Simulation summary

According to r2SCAN+rVV10, AlB2-type YSi2(10-10) on a cubic Bi4Si3O12(110) substrate (remark: this method failed a lab check: work of separation) has a work of separation of 1.13 J/m². According to rVV10, a freestanding sheet of BiSb2GaSe6 (space group Cm) (2L) has a cleavage energy of 0.4 J/m2. According to r2SCAN+rVV10 with HSE06 band edges, a Te-site vacancy in Ga2TeS4 (space group I4/m) (growth conditions giving the lowest defect formation energy) (remark: further charges may be stable) has a formation energy with Fermi level at valence band top (charge +2) of 2.90 eV, a formation energy with Fermi level at valence band top (charge 0) of 2.25 eV and a formation energy with Fermi level at valence band top (charge -2) of 3.03 eV. At the DFT-HSE06 level, Rb2TlI3 (space group Immm) (-0.75% biaxial strain in the (001) plane) shows a longest distance from Tl to its first shell of neighbours of 3.636 Å and a strain normal to the (001) plane of 0.646 %. According to r2SCAN+rVV10, the rubidium indium iodide RbIn4I5 (space group I4/m) ((001) in-plane biaxial strain of +0.75%) has a volume of 43 Å³/atom. At the PBEsol+D3 level, Ag2GaBS4 (space group I-4) shows a volume of 18 Å³/atom. According to DFT-r2SCAN, Cu3InO6 (space group Cmmm) has a mean phonon frequency of 365 cm-1, a Debye temperature of the mean phonon frequency of 701 K, a widest phonon gap of 0 cm-1, a zero point energy of 67.9 meV/atom and an isochoric specific heat at 298 K of 0.472 J/(g K). At the optB88-vdW level, Na2H2SSe (space group Pm) shows a mean electron effective mass of 0.31 m_e. According to r2SCAN+rVV10, the strontium phosphide Sr4P (space group Pm-3m) has a reflectance (450 nm) of 39 %, a reflectance (550 nm) of 34 %, a reflectance (633 nm) of 29 % and a reflectance (650 nm) of 29 %. According to r2SCAN with HSE06 band edges, Ba on Si's site in 4H-SiC (space group P63mc) (site 2a at 0 0 0) has a zero phonon line (hole capture at charge -1) of 1.65 eV, a relaxation energy (hole capture at charge -1) of 0.29 eV, a mean phonon energy (hole capture at charge -1) of 76 meV, a classical barrier to nonradiative capture (hole capture at charge -1) of 1.56 eV, an emission peak if radiative (hole capture at charge -1) of 1.35 eV and an emission width at 300 K (hole capture at charge -1) of 0.37 eV. According to DFT-r2SCAN, La4MgIn intermetallic (space group C2/m) has a plasma frequency of 3.02 eV, a rms Fermi velocity of 3.57 ×10⁵ m/s, a resistivity times mean free path of 21.3 ×10⁻¹⁶ Ω m², a lowest plasma frequency of 2.46 eV, a highest plasma frequency of 3.72 eV and a resistivity times mean free path along best axis of 15.5 ×10⁻¹⁶ Ω m². According to DFT-PBEsol, the sodium palladium oxide Na2PdO3 (space group C2/m) has a formation energy of -1.1 eV/atom. According to r2SCAN with HSE06 band edges, Nb on Zr's site in perovskite CaZrS3 (space group Pnma) (in the growth that favours it most) (remark: further charges may be stable) has a formation energy with Fermi level in mid gap of 0.57 eV. According to a hybrid's calculation of manganese's light (HSE06 ΔSCF on r2SCAN+U's structure, scaled to measurement), Mg4TeSe2S (space group Pmn21) (ion: Mn2+, site: Mg) has an energy of Mn²⁺'s emission of 2.163 eV. At the r2SCAN+rVV10 with HSE06 band edges level, Os(0001) on baddeleyite-structured HfO2(111) shows an electron barrier of 2.22 eV. At the DFT-r2SCAN level, the actinium zinc tin oxide Ac2ZnSnO6 (space group P21/c) shows an electrons per atom (filled shells, Sn 5s) of 0.6, a band centre from the valence band top (filled shells, Sn 5s) of -6.32 eV, an electrons per atom (filled shells, Sn 5p) of 0.8, a band centre from the valence band top (filled shells, Sn 5p) of -3.70 eV, an electrons per atom (filled shells, O 2p) of 4.9 and a band centre from the valence band top (filled shells, O 2p) of -1.97 eV. According to r2SCAN+U shifted to the HSE06 gap, the barium chromium oxide Ba5Cr5O14 (space group C2/m) has a refractive index at 589 nm (along b) of 2.10, a refractive index at 589 nm (at 31° from a) of 2.11 and a refractive index at 589 nm (at 32° from c) of 2.74. At the DFT-PBEsol level, CoPdPt3Ni4 (space group Fmm2) shows a volume of 13 Å³/atom. At the DFT-r2SCAN level, the (102) face of HoScOs intermetallic (space group Pnma) shows a work function of 3.2 eV. According to r2SCAN with hybrid band edges, B2O3 on top of 4H-SiC (remark: a learned potential made the glass) has a hole barrier of 3.609 eV. According to DFT-r2SCAN, TiPd5Ag2 (space group I4/mmm) has a unscreened plasma energy of free electrons of 3.15 eV, a least unscreened plasma energy over polarisations of 2.99 eV, a lowest plasmon of 8.07 eV, a plasmonic quality −ε1/ε2 at 633 nm of 0.10, a sunlight absorbed by an opaque piece of 35 % and a daylight through a 10 nm film of 13 %. At the DFT-HSE06 level, Ba2SbSnP (space group P21/m) shows a calculated band gap of 0.2 eV. According to r2SCAN+rVV10, Ce3Au3Bi4 intermetallic (space group I-43d) has a largest spin moment within a sphere of 1.02 μB, a mean spin splitting in the top 1 eV of filled states of 0.008 eV and a mean spin splitting in the bottom 1 eV of empty states of 0.009 eV. According to HSE06 with spin–orbit coupling, KBa4Sb3O (space group I4/mcm) has a undoped Seebeck coefficient (900 K) of -687 μV/K.